trigonal KLa(SO4)2·H2O in P3221 by r2SCAN → ΔE_hull 8 meV/atom, cohesive energy per atom 4.76 eV atom⁻¹, crystallographic density Dx 3.25 g/cm3
tetragonal PtRuO4 in I41md by r2SCAN → ΔE_hull 0.0 meV/atom, cohesive energy per atom 4.82 eV atom⁻¹, crystallographic density Dx 9.31 g/cm3, ΔEf with SOC -0.946 eV atom⁻¹
rhombohedral TbOF in R-3m by r2SCAN (remark: 4f levels left out) → ΔE_hull 0.0 meV/atom, crystallographic density Dx 8.08 g/cm3; vs lab value: TbOF (phase not stated): density = 7.89 g/cm³
V3TeBr4Cl3 in P1 by r²SCAN+U+rVV10 → ΔE_hull 139 meV/atom, crystallographic density Dx 4.12 g/cm3, ΔEf with SOC -1.069 eV atom⁻¹
low-temperature libethenite (copper hydroxide phosphate) by r2SCAN → ΔE_hull 3 meV/atom, cohesive energy per atom 4.55 eV atom⁻¹, crystallographic density Dx 4.01 g/cm3; vs lab value: Cu2(PO4)(OH) (libethenite, Pnnm): density = 3.97 g/cm³ (specific gravity of natural mineral)
tetragonal potassium hexafluoronickelate(III) in I4/m by r²SCAN+U → ΔE_hull 3 meV/atom, crystallographic density Dx 3.08 g/cm3
CaMg2Al2N4 in Cm by r2SCAN → ΔE_hull 8 meV/atom, cohesive energy per atom 4.81 eV atom⁻¹, crystallographic density Dx 3.07 g/cm3
monoclinic GdIBr in Pm by r²SCAN+rVV10 → ΔE_hull 53 meV/atom, cohesive energy per atom 4.11 eV atom⁻¹, crystallographic density Dx 5.90 g/cm3, ΔEf with SOC -1.688 eV atom⁻¹
monoclinic Bi3ZrNbO9 in P21 by r2SCAN → ΔE_hull 5 meV/atom, cohesive energy per atom 5.43 eV atom⁻¹, crystallographic density Dx 7.95 g/cm3, ΔEf with SOC -2.145 eV atom⁻¹
triclinic Li6Ac2O5(O2) in P-1 by r2SCAN → ΔE_hull 40 meV/atom, cohesive energy per atom 4.81 eV atom⁻¹, crystallographic density Dx 5.69 g/cm3, ΔEf with SOC -2.382 eV atom⁻¹
cubic Rb2LiGdF6 in Fm-3m by r2SCAN → ΔE_hull 47 meV/atom, cohesive energy per atom 4.78 eV atom⁻¹, crystallographic density Dx 4.70 g/cm3
triclinic C12H15ClO3 in P-1 by r²SCAN+rVV10 → ΔE_hull 165 meV/atom, cohesive energy per atom 4.72 eV atom⁻¹, crystallographic density Dx 1.48 g/cm3
orthorhombic Sc2InPuO8 in Cmmm by r²SCAN+U → ΔE_hull 123 meV/atom, crystallographic density Dx 6.26 g/cm3
orthorhombic Ba5Ti2As6 in Pbam by r²SCAN+rVV10 → ΔE_hull 78 meV/atom, cohesive energy per atom 4.26 eV atom⁻¹, crystallographic density Dx 4.94 g/cm3
C4H12F10N2Th2 in P21/c by r²SCAN+rVV10 → ΔE_hull 47 meV/atom, cohesive energy per atom 4.86 eV atom⁻¹, crystallographic density Dx 4.49 g/cm3, ΔEf with SOC -1.864 eV atom⁻¹
CsBaUO4 in I4mm by r²SCAN+U → ΔE_hull 33 meV/atom, crystallographic density Dx 6.93 g/cm3
Ca3ZnO4 in Cmmm by r2SCAN → ΔE_hull 87 meV/atom, cohesive energy per atom 5.12 eV atom⁻¹, crystallographic density Dx 4.08 g/cm3
cubic Mn3Cr4CmO12 in Im-3 by r²SCAN+U → ΔE_hull 2 meV/atom, crystallographic density Dx 6.65 g/cm3, total magnetic moment 17 μB per formula unit, ΔEf with SOC -2.432 eV atom⁻¹
triclinic Sc(SeO3)(OH) in P-1 by r2SCAN → ΔE_hull 0.0 meV/atom, cohesive energy per atom 4.88 eV atom⁻¹, crystallographic density Dx 3.55 g/cm3
rhombohedral platinum disulfide in R-3m by r²SCAN+rVV10 → ΔE_hull 38 meV/atom, cohesive energy per atom 4.50 eV atom⁻¹, crystallographic density Dx 6.47 g/cm3, ΔEf with SOC -0.409 eV atom⁻¹; vs lab value: PtS2 (P-3m1): cohesive energy = 4.25 eV per atom (heats of formation), density = 7.85 g/cm³ (300 K), formation enthalpy = -110 kJ/mol (298 K, thermochemical tables)
trigonal GaSnTaO6 in P-31c by r2SCAN → ΔE_hull 83 meV/atom, cohesive energy per atom 5.79 eV atom⁻¹, crystallographic density Dx 7.75 g/cm3, ΔEf with SOC -2.327 eV atom⁻¹
hexagonal Bi2Ge3O9 in P63/m by r2SCAN → ΔE_hull 21 meV/atom, cohesive energy per atom 4.63 eV atom⁻¹, crystallographic density Dx 6.16 g/cm3, ΔEf with SOC -1.581 eV atom⁻¹
AsTeS2 in P1 by r²SCAN+rVV10 → ΔE_hull 63 meV/atom, cohesive energy per atom 2.97 eV atom⁻¹, crystallographic density Dx 3.81 g/cm3, ΔEf with SOC -0.045 eV atom⁻¹
monoclinic YInI6 in C2 by r²SCAN+rVV10 → ΔE_hull 14 meV/atom, cohesive energy per atom 3.07 eV atom⁻¹, crystallographic density Dx 4.89 g/cm3, ΔEf with SOC -1.091 eV atom⁻¹